We ran r2SCAN+rVV10 on amorphous silicon-oxygen-hydrogen (85 at.% Si, 9 at.% O and 6 at.% H, mass density 2.171 g cm⁻³) (remark: a learned potential made the glass) and found that its Cahill-Pohl minimum thermal conductivity at 300 K is 1.0 W/(m K), its Cahill-Pohl minimum thermal conductivity at high temperature is 1.2 W/(m K), its longitudinal speed of sound is 7.20 km/s and its transverse speed of sound is 4.24 km/s.
We ran r2SCAN+rVV10 on C12H24CdCl6N4O2 (No. 2) and found that its elastic constant (C11) is 21.7 GPa, its elastic constant (C12) is 16.9 GPa, its elastic constant (C13) is 13.1 GPa, its elastic constant (C22) is 33.2 GPa, its elastic constant (C23) is 23.0 GPa and its elastic constant (C33) is 41.0 GPa.
When Ga5In3P4As4 (No. 8) is calculated with MACE-MPA-0+D3(BJ) (machine-learned potential), the longitudinal speed of sound in a polycrystal is 4.832 km/s, the transverse speed of sound in a polycrystal is 2.556 km/s and the elastic Debye temperature is 296.4 K.
We ran r2SCAN+U on V4O3F9 (No. 1) and found that its hole mass (at 4° from b) is 4.7 m_e and its hole mass (at 3° from a) is 20 m_e.
When Au2RhLa5 (No. 55) is calculated with r²SCAN, the nearest neighbours (La–Rh) is 2.84 Å and the nearest neighbours (La–Au) is 3.11 Å.
We ran HSE06 + spin-orbit coupling on electrons in BiZnInS4 (Imma) and found that its Seebeck coefficient at 300 K (doping 1e+18 per cm³) is -316 μV/K, its Seebeck coefficient at 300 K (doping 1e+19 per cm³) is -137 μV/K and its Seebeck coefficient at 300 K (doping 1e+20 per cm³) is -47 μV/K.
When triclinic copper tungstate (+2.4% biaxial strain in the (001) plane, other dimensions held) is calculated with r²SCAN, the density of states within about 0.4 eV of the Fermi level is 0.368 states/eV per atom, the energy relative to the unstrained cell is 12.22 meV/atom and the mean in-plane stress, positive in tension is 7.302 GPa.
When Co2TeO3F2 (No. 62) is calculated with r2SCAN+U, the volume is 13 Å³ per atom. Experiment gives it a volume of 12.46 Å³/atom (293 K, diffraction).
When Zn2CsAs2 (No. 139) is calculated with r²SCAN, the net moment is 0.0 μB per atom.
When crystalline AuNi on amorphous ZrO2 with 4.5 O/nm² between them is calculated with r²SCAN (remark: a learned potential made the glass; this method failed its lab check), the effective work function is 5.677 eV.
When LiBa2AlO4 (Cmc21) is calculated with r²SCAN, the density is 5.15 g/cm³ and the cohesive energy is 5.47 eV/atom.
When Al3AuIr2Hf3 (No. 189) is calculated with r²SCAN, the interband ε2 (0.5 eV) is 3.5, the interband ε2 (0.75 eV) is 10, the interband ε2 (1 eV) is 17, the interband ε2 (1.25 eV) is 33, the interband ε2 (1.5 eV) is 34 and the interband ε2 (2 eV) is 27.
When CdSbP (I212121) is calculated with the RPA on formation and cohesion (on r2SCAN's orbitals), the cohesive energy by the RPA is 2.41 eV per atom and the formation energy by the RPA is -0.046 eV per atom.
When BiAgO2 (No. 12) is calculated with r2SCAN shifted to the HSE06 gap, the theoretical onset above band gap is 0.76 eV, the onset of direct absorption at 10 per μm is 3.55 eV, the direct absorption at 589 nm is 0.00 per μm and the efficiency of an ideal solar cell 0.5 μm thick by direct absorption is 1.8 %.
We ran r2SCAN, from the optical spectrum on AlSi7C8 (F-43m) and found that its plasma energy of the free electrons is 2.69 eV.
We ran r²SCAN on ZrSrSi2O7 (No. 14) (at 600 K) and found that its frequency below which heat is carried in 100 nm grains (50%) is 60 cm-1 and its frequency below which heat is carried in 100 nm grains (90%) is 252 cm-1.